Calculated properties

compound	symmetry	case	theory	remark	result	expt.
LaIrBN	No. 129	-	r²SCAN	-	permittivity at 633 nm (ε1) 8.7; permittivity at 633 nm (ε2) 11	-
NaCu2H3S2O10	C2/m	-	r²SCAN	-	nearest neighbours (H–O) 0.99 Å; nearest neighbours (S–O) 1.45 Å; nearest neighbours (Cu–O) 1.95 Å; nearest neighbours (Na–O) 2.58 Å	-
manganese iodate	No. 4	-	r²SCAN	-	Neel temperature 16 K; mean field temperature 23 K; Curie Weiss temperature -32 K; magnon bandwidth 2.9 meV; fastest magnon speed 2.1 km/s; slowest magnon speed 0.67 km/s	Curie-Weiss temperature -10.2 K (by magnetic susceptibility, on a powder); Mn(IO3)2 (phase not stated): Néel temperature 6.5 K (slightly canted, weak ferromagnetic moment)
Li₆CrBr₈	No. 139	-	r2SCAN+U	-	mean electron mass 2.70 electron masses	-
Ca2PtGaN	P4/mmm	-	vdW-DF3-opt1	-	energy of formation -0.67 eV per atom	-
C₁₀H₂₂Cl₂N₂O₄	No. 2	-	r2SCAN+rVV10	-	distance to the next valence band 0.00 eV	-
ThCoGa	No. 189	-	PBEsol + SOC	-	resistivity at 300 K 52.0 μΩ cm	-
Ba₃CoRu₂O₉	No. 63	(0 0 1) face, terminated by half a plane of Co over BaO₃, from the bulk band edges	r2SCAN+U	-	surface ionization energy 4.55 eV	-
MnSc2TeO8	Cmmm	-	r2SCAN+U	-	isochoric specific heat at 298 K 0.543 J/(g K)	-
amorphous Si56Ca35Al9 oxynitride with 15% N	-	-	r²SCAN	a learned potential made the glass	static dielectric constant 8.830	-
BaNb₄O₆	No. 123	dilute substitutional N on the O site	r²SCAN	with a chemical potential of -4.53 eV for the replaced atom	heat of solution from its element -2.32 eV	-
NaCd₂GaTe₄	No. 121	-	r2SCAN + SOC	-	r2SCAN gap with the coupling 1.23 eV	-
TlCuCrS3	P21/m	-	r²SCAN	-	states at Fermi level with spin-orbit coupling 0.35 per eV per atom	-
PtNiAgAl₃	No. 99	with the lattice vectors of PtNiCuAl₃	MACE-MPA-0 (machine-learned potential)	-	lowest optical phonon at the zone centre (negative if imaginary) 79.42 cm⁻¹	-
RbNpNbO₆	No. 74	-	r2SCAN+U	-	nearest neighbours (Nb–O) 1.95 Å; nearest neighbours (Np–O) 2.04 Å; nearest neighbours (Rb–O) 3.23 Å	-
W3Pd2	I4/mmm	-	r²SCAN	-	energy of formation 0.16 eV per atom	-